compound, symmetry, case, measured, functional, remark, result
Li2MgCdBi2, P-4m2, -, -, PBEsol, -, volume per atom 26.0 Å3/atom
Sc3Sb2Te, P-3m1, -, -, r2SCAN, -, DOS within ~0.4 eV of E_F 0.425 states/eV per atom
V6AuGe, Pm-3, -, -, r2SCAN, -, interband ε_2 at 3 eV 19; interband ε_2 at 5 eV 8.7
MgCd4Te5, R3m, "Cd-on-Mg antisite, at the defect's most favorable μ limit", -, r²SCAN+rVV10 with HSE06 band edges, -, E_form at the VBM (q = 0) 0.00 eV
PtAgCu2, Pmm2, -, -, SevenNet-0 (machine-learned potential), -, formation energy per atom 0.02 eV atom⁻¹
RbTlCuCl4, P21/m, -, -, r²SCAN+U+rVV10, -, largest sphere-integrated spin magnetic moment 0.59 μ_B
Pt2TeSeS2, P3m1, superlattice with a 1 + 1 repeat, -, r²SCAN+D3(BJ), -, formation energy per atom -0.42 eV atom⁻¹
BaZnSn, P63/mmc, electrons, -, r²SCAN + spin-orbit coupling, "The undoped crystal's own electrons and holes change the coefficient by 10 μV/K or more up to 10²¹ per cm³ at 300 K, up to 10²¹ at 600 K and up to 10²¹ at 900 K, and the second set's often at heavier doping and lower temperature too. Those values hang on the overlap, and on giving electrons and holes the same relaxation time. r2SCAN can close a real gap", thermopower S with 1e+20 carriers/cm³ at 300 K -8 μV K⁻¹; thermopower S with 1e+21 carriers/cm³ at 300 K -15 μV K⁻¹
Cs2KPb3Po(CO3)2F3, P3m1, -, -, HSE06 with spin-orbit coupling, -, HSE06 band gap including spin-orbit coupling 0.19 eV; difference between the minimum direct gap and the fundamental gap (HSE06+SOC) 0.00 eV
NiPd12Zn3, P4/mmm, -, -, r2SCAN, -, net spin moment 0.14 μ_B/atom
Cu2SnSe2S, Cmc21, at 300 K, -, r2SCAN, -, size of cubic forces relative to harmonic forces in per cent for classical thermal motion 24; percent of heat-carrying phonon scattering due to four-phonon processes 17; 100 × κ_C/(κ_P + κ_C) 2
LuCoNiTl, Pmma, -, -, "a learned potential, on a structure that the potential relaxed and DFT didn't", -, "equilibrium volume V_0 from ML force field relaxation only (no DFT relaxation) 17.16 Å3/atom; ΔE_f with both energy and relaxation from an ML potential instead of DFT -0.238 eV atom⁻¹; MLIP energy above competing phases (MLIP-relaxed structure, no DFT relaxation) 90 meV/atom"
AuBi2F8, C2/m, -, -, MS-B86bl, -, calculated VBM–CBM gap 0.00 eV
C12H18Cl4N2OZn, P-1, -, -, r²SCAN+rVV10, -, effective electron mass along a direction 7° from [010] 5.4 m0; electron mass in a direction 18° away from the perpendicular to the b–c plane 11 m0; electron effective mass along a direction 4° from the reciprocal axis c* 44 m0
Ca16AuTi15O48, P1, -, -, r²SCANh, the magnetic order is undecided, largest local moment 0.36 μ_B
niobium(IV) pyrophosphate (NbP2O7), P21, T/K = 300, -, r2SCAN, -, phononic part of the thermal conductivity for heat flow along the crystallographic a axis 2.7 W/(m K); b-axis lattice thermal conductivity 2.1 W/(m K); c-axis lattice thermal conductivity 2.6 W/(m K)
BaLa2WO7, P21/c, -, -, r2SCAN, -, average Ba Bader charge 1.60 e; average La Bader charge 2.17 e; average W Bader charge 3.09 e; average O Bader charge -1.29 e
Sr4Nb2O9, P1, -, -, r2SCAN, -, effective electron mass along a direction 9° from [010] 0.82 m0; electron mass in a direction 9° away from the perpendicular to the b–c plane 1.8 m0
erbium monosilicide (ErSi), Pnma, -, ErSi (Cmcm): volume = 20.49 Å³/atom (diffraction), r2SCAN, -, volume per atom 20.8 Å3/atom
Ga4CO4, Cmc21, -, -, r2SCAN, -, E_above_hull 62 meV/atom; atomization energy per atom 4.88 eV atom⁻¹; mass density 4.82 g/cc
hexagonal Ti(10-11) on monoclinic BeP2(110), -, -, -, r²SCAN+rVV10, this method failed a lab check: work of separation, W_sep 3.39 J/m2
Cs2CaClI3, Immm, -, -, PBEsol, -, calculated smallest valence-to-conduction band gap at the same k-point 4.115 eV
Sr14Nb6O29, P1, -, -, HSE06, -, volume per atom 15.6 Å3/atom
GeIr2Se5, P2/m, electrons in the conduction band, -, r²SCAN + spin-orbit coupling, "The undoped crystal's own electrons and holes change the coefficient by 10 μV/K or more up to 10¹⁸ per cm³ at 600 K and up to 10¹⁹ at 900 K, and the second set's often at heavier doping and lower temperature too. Those values hang on the gap, and on giving electrons and holes the same relaxation time. r2SCAN usually makes a gap too narrow. HSE06 gives these bands a gap of 1.30 eV", (S²σ/τ)_max at T = 300 K 4.9 ×10¹⁰ W/(m K² s); (S²σ/τ)_max at T = 600 K 10 ×10¹⁰ W/(m K² s); (S²σ/τ)_max at T = 900 K 16 ×10¹⁰ W/(m K² s)